DFT results

crystal  space group  system  functional  remark  result  experiment
NiCeP  P6₃/mmc  -  r2SCAN meta-GGA  -  field gradient Vzz (Ni) 7.08 ×10²¹ V/m²; field gradient's asymmetry (Ni) 0.00; quadrupole coupling size (Ni) 27.7 MHz; highest NQR line (Ni) 13.9 MHz; field gradient Vzz (P) -1.37 ×10²¹ V/m²; field gradient's asymmetry (P) 0.00  -
SnSe  I4/m  Al_{Sn}, 1 in 12  r2SCAN meta-GGA  -  mean distance from the doped site to its 4 nearest neighbours 2.422 Å; change in volume per atom -3.673 %  -
H₄GeNBr₃  R3  -  r2SCAN+D3(BJ)  -  volume 20.0 Å³/atom  -
t-HfO₂  -  at 5 GPa  DFT (PBEsol)  without LO-TO splitting  highest zone-center phonon 686 cm-1  HfO2 (P21/c) at ambient pressure: highest zone-centre phonon = 773 cm⁻¹ (Raman scattering)
Cs₂AtBr₇  I4/mmm  -  r2SCAN+rVV10  -  electron mass (in the ab plane) 1.8 m_e; electron mass (along c) 0.14 m_e  -
OsY₆I₁₀  P1̄  -  r2SCAN+rVV10  -  formation energy -1.39 eV/atom  -
I4/mmm In(101) on C2/m SrBi2O4(100)  -  -  r2SCAN+rVV10  -  shortest distance across 2.31 Å; interface dipole 0.954 eV  -
Cd₄TeSe₃  P4̄3m  -  r2SCAN+rVV10  -  mean phonon frequency (Cd) 98 cm-1; mean phonon frequency (Te) 113 cm-1; mean phonon frequency (Se) 145 cm-1  -
Zr2Si on H-terminated diamond(001)  -  -  r2SCAN meta-GGA  -  interface energy 2.34 J/m²  -
Zn4Ga3B3O13  P-43n  -  r2SCAN meta-GGA  -  shear modulus 55 GPa; Young's modulus 148 GPa  -
Cu₅Ag₃  Cm  -  r2SCAN meta-GGA  -  volume 13.8 Å³/atom  -
VSr₂N₃  C2/c  -  r2SCAN shifted to the HSE06 gap  -  theoretical onset above band gap 0.02 eV; onset of direct absorption at 10 per μm 3.14 eV; direct absorption at 589 nm 0.00 per μm; efficiency of an ideal solar cell 0.5 μm thick by direct absorption 11.1 %  -
Sn₆Ir₄Zr  I4̄2m  -  r2SCAN meta-GGA  -  states at Fermi level with spin-orbit coupling 0.35 per eV per atom  -
Co₃Y₃Si₇  Amm2  -  r2SCAN meta-GGA  metallic, and in good metals electrons carry most of the heat  electronic thermal conductivity by Wiedemann Franz at 300 K 9.7 W/(m K); bulk over shear modulus 2.08; longitudinal sound speed 6.51 km/s; transverse sound speed 3.53 km/s; mean sound speed 3.94 km/s; Debye temperature 467 K; minimum lattice thermal conductivity 1.2 W/(m K)  -
Zr₃Ba₄O₁₀  I4/mmm  -  r2SCAN meta-GGA  -  static dielectric constant 40.9  -
GaP (110) [F4̄3m] with a GaAs (110) [F4̄3m] overlayer  -  -  r2SCAN+rVV10 with dielectric-dependent hybrid r2SCAN band edges  this method missed its lab check  conduction offset (film less substrate) -0.38 eV  -
ZnCdMg₂Se₄  I4̄2m  v_{Zn}  DD-RSH-CAM  further charges may be stable  transition level above valence band (-1/-2) 1.61 eV; transition level below conduction band (-1/-2) 1.84 eV  -
O-terminated diamond (110) covered by Ti₃SiC₂  -  -  r2SCAN meta-GGA  -  interface energy -6.10 J/m²  -
HgMgSi₂As₄  I4̄  -  r2SCAN meta-GGA  -  formation energy -0.24 eV/atom  -
TaV4CoGa4  P4/m  -  r2SCAN meta-GGA  -  density 8.47 g/cm³; energy above competing phases 96 meV/atom; cohesive energy 4.49 eV/atom; states at Fermi level 0.41 per eV per atom  -
CdS2  Pbca  -  r2SCAN+rVV10  -  formation energy -0.48 eV/atom  -
AuNi  -  (001) thin film, about 14 Å thick, with Pd for the outermost Au  DFT (PBEsol)  -  mean distance to the nearest neighbour 2.486 Å; height between the outermost atoms 11.38 Å; distance from a replaced site to the nearest atom of the rest of the film 2.536 Å  -
BeOsGe  I4mm  -  LAK  -  theoretical smallest direct gap 1.685 eV  -
PtTiCaSrO₆  I4̄  -  SCAN+rVV10  -  volume 11.7 Å³/atom  -
(001) Y₃PrS₆ surface  P2₁/m  outermost layer S, subsurface YS  r2SCAN meta-GGA  -  outer atoms move out from slab middle (S) 0.11 Å  -
ScGe₂  Cmcm  -  PET-OMAD-S (machine-learned potential)  -  lowest optical phonon at the zone centre (negative if imaginary) 79.98 cm⁻¹  -
Mg3AuZn8  R3m  -  r2SCAN meta-GGA  -  permittivity at 633 nm (ε1) -25; permittivity at 633 nm (ε2) 42  -
Li2BaSnO4  I-42m  -  r2SCAN meta-GGA  -  lowest optical phonon at the zone centre (negative if imaginary) 131.0 cm⁻¹  -
amorphous InGaZnO4  -  Ag on In's site  HSE06 hybrid DFT  this method failed its lab check; a learned potential made the glass  standard deviation over sites of the transition level above valence band (+1/0) 0.34 eV; standard deviation over sites of the transition level above valence band (0/-1) 0.18 eV; standard deviation over sites of the transition level above valence band (-1/-2) 0.27 eV  -
Fe₂Hf₃Sc₂  C2/m  -  r2SCAN meta-GGA  -  log moment slope with log volume 2.88; hydrostatic bulk modulus 94.2 GPa  -
wurtzite ZnO  P63mc  S on O's site next to S on O's site  PBE0  -  binding energy (positive if they attract) (S_O(0) + S_O(0) → S_O–S_O(0)) -0.08 eV  -
Pd₂ZrSc  P4/mmm  -  r2SCAN meta-GGA  -  absorption of a small sphere in water (400 to 700 nm) 29 μm²/μm³; absorption of a small sphere in water (700 to 1350 nm) 4.8 μm²/μm³  -